Computed values

| Crystal | Space group | System | Theory | Remark | Result | lab value |
|---|---|---|---|---|---|---|
| Nb-Mo-Fe compound Nb2MoFe | P4/mmm | - | DFT-r2SCAN | - | total magnetic moment per atom 0.33 μB/atom | - |
| Li-In compound Li2In5 | P4/mbm | - | DFT-r2SCAN | - | total magnetic moment per atom 0.00 μB/atom | - |
| zinc telluride ZnTe | R3m | - | DFT-PBEsol | without LO-TO splitting | ω_max(Γ) 201 cm-1 | ZnTe (zinc blende, F-43m): highest zone-centre phonon 177 cm⁻¹ (single crystal, 300 K, off-resonance Raman) |
| Ni(001) bonded to YAlO3(001) (orthorhombic perovskite type) | - | - | r2SCAN+rVV10 | this method failed a lab check: a work of adhesion's change between two substrates | interface separation energy 1.77 J m-2; work of adhesion Wad (at most 2γ_metal) 1.77 J m-2; wetting angle 113 deg | - |
| EuYSi2O7 | C2 | - | DFT-r2SCAN | - | electric field gradient Vzz at Y 9.19 ×10²¹ V/m²; (Vxx − Vyy)/Vzz at the Y site 0.48; electric field gradient Vzz at Si 2.08 ×10²¹ V/m²; (Vxx − Vyy)/Vzz at the Si site 0.24 | - |
| YbMgNiH4 | P213 | - | DFT-r2SCAN | - | mean net atomic charge of Yb from Bader analysis 1.48 e; mean net atomic charge of Mg from Bader analysis 1.62 e; mean net atomic charge of Ni from Bader analysis -0.57 e; mean net atomic charge of H from Bader analysis -0.63 e | - |
| Ti2TeSe6 | C2/m | - | r2SCAN+rVV10 shifted to the HSE06 gap | - | zero-frequency electronic refractive index 4.32; ε∞ 18.7; real refractive index (589 nm) 3.18; long-wavelength refractive-index anisotropy 1.763; Δn(589 nm) 0.916; direct-transition absorption onset at α = 1 × 10⁴ cm⁻¹ 0.80 eV | - |
| Th-Fe-Ni compound ThFe4Ni8 | I4/mmm | - | DFT-r2SCAN | - | μ_0M (r2SCAN) 1.08 T; magnetic anisotropy field μ₀H_K calculated self-consistently with r²SCAN 1.8 T; upper bound on (BH)_max from self-consistent r2SCAN 233 kJ/m³; self-consistent r2SCAN magnetic hardness parameter 0.91 | - |
| Sr2YCu2GaO7 | Ima2 | at T = 300 K | DFT-r2SCAN | - | lattice thermal conductivity 3.0 W/m-K; lattice contribution to thermal conductivity in the isotopically pure limit 3.0 W/m-K; phonon thermal conductivity for a grain size of 100 nm 2.5 W/m-K; lattice contribution to the thermal diffusivity 1.1 mm²/s; heat capacity at constant volume (Cv) 2.64 MJ/(m³ K); heat-capacity-weighted anharmonic phonon linewidth as a percentage of frequency 3.1 | - |
| Pb4Ga4GeS12 | P-421c | - | DFT-r2SCAN | - | second-order elastic constant C11 50.7 GPa; second-order elastic constant C12 28.9 GPa; second-order elastic constant C13 15.6 GPa; second-order elastic constant C33 42.2 GPa; second-order elastic constant C44 16.5 GPa; second-order elastic constant C66 25.1 GPa | - |
| lithium niobium oxide LiNb8O14 | Pbam | - | DFT-r2SCAN | - | Nb–O nearest-neighbor distance 1.95 angstrom; Li–O nearest-neighbor distance 2.66 angstrom | - |
| barium calcium bismuth iodide BaCaBiI | R-3m | - | r2SCAN + SOC | - | spin splitting ΔEVB 0.00 meV; valence-band spin-splitting constant 0.00 eV Å; CB spin splitting 0.00 meV; spin-splitting parameter α of the conduction band 0.00 eV Å | - |
| LaRh3Pd2 | P6/mmm | - | DFT-r2SCAN | - | electric field gradient Vzz at La 7.93 ×10²¹ V/m²; (Vxx − Vyy)/Vzz at the La site 0.00; La quadrupolar coupling constant CQ (absolute value) 39.5 MHz; position of the highest-frequency peak in the lanthanum NQR spectrum 8.46 MHz; electric field gradient Vzz at Rh -1.68 ×10²¹ V/m²; (Vxx − Vyy)/Vzz at the Rh site 0.10 | - |
| Co-Ni compound CoNi4 | R-3m | - | DFT-r2SCAN | - | average linear thermal expansion coefficient at 100 K 6.1 ppm/K; average linear thermal expansion coefficient at 200 K 10.2 ppm/K; average linear thermal expansion coefficient at room temperature 11.4 ppm/K; average linear thermal expansion coefficient at 400 K 11.8 ppm/K; average linear thermal expansion coefficient at 500 K 12.1 ppm/K; average linear thermal expansion coefficient at 700 K 12.4 ppm/K | - |
| bcc Fe | Im-3m | - | PBEsol+DMFT | - | maximum dynamically screened moment of a d shell in the paramagnetic state 1.652 Bohr magnetons; largest instantaneous d-shell moment m_inst 2.281 Bohr magnetons | - |
| potassium thallium manganese chloride KTl2MnCl6 | P-1 | - | DFT-HSE06 | - | calculated direct gap Eg^dir 1.88 eV; calculated band gap with SOC 1.79 eV | - |
| Ti2MnIr | P4/mmm | - | DFT-r2SCAN | - | density 10.20 g/cm^3; E_coh 5.58 eV/atom; DOS at EF 0.201 per eV per atom | - |
| ordered Ga1.5Al1.5NP2 | Pm | Pb-on-Ga substitution (next to 3 N), substituted fraction x = 1/6 | DFT (LDA) | - | calculated occupied-unoccupied gap 0.000 eV | - |
| ZnGaON | Pca21 | at 300 K | DFT-r2SCAN | - | lattice thermal conductivity 42 W/m-K; lattice contribution to thermal conductivity in the isotopically pure limit 44 W/m-K; phonon thermal conductivity for a grain size of 100 nm 15 W/m-K; lattice contribution to the thermal diffusivity 16 mm²/s; heat capacity at constant volume (Cv) 2.69 MJ/(m³ K); heat-capacity-weighted anharmonic phonon linewidth as a percentage of frequency 0.77 | - |
| SrCaCuO2Cl2 | I4mm | - | r2SCAN shifted to the HSE06 gap | - | refractive index at 589 nm (E ⊥ c) 2.14; c-axis refractive index at 589 nm 1.81 | - |
| Hf-Pd-Ag compound HfPdAg | P4/nmm | - | DFT-r2SCAN | - | ρλ product along the least favorable axis 28.8 ×10⁻¹⁶ Ω m² | - |
| Fd-3m ZnGa2O4(111) on P63/mmc MgMoN2(0001) | - | - | r2SCAN+rVV10 | - | work of separation per unit area 4.70 J m-2; shortest nearest-neighbour distance across the interface 2.02 angstrom; interface dipole Δ -1.00 eV | - |
| Hf-Ir-Cu compound HfIr2Cu | I4/mmm | - | DFT-PBEsol | - | softest optical mode frequency at q = 0 (negative if unstable) 120.9 cm-1; phonon contribution to the basal-plane electrical resistivity at room temperature 22.61 micro-ohm cm; phonon-induced electrical resistivity in the c direction at room temperature 26.75 micro-ohm cm; EPC constant λ 0.582; conduction-electron mean free path at room temperature 4.679 nm | - |
| ordered Cu2HgSi0.5Ge0.5S4 | Pm | - | CAM-B3LYP | - | calculated band-gap energy 4.28 eV | - |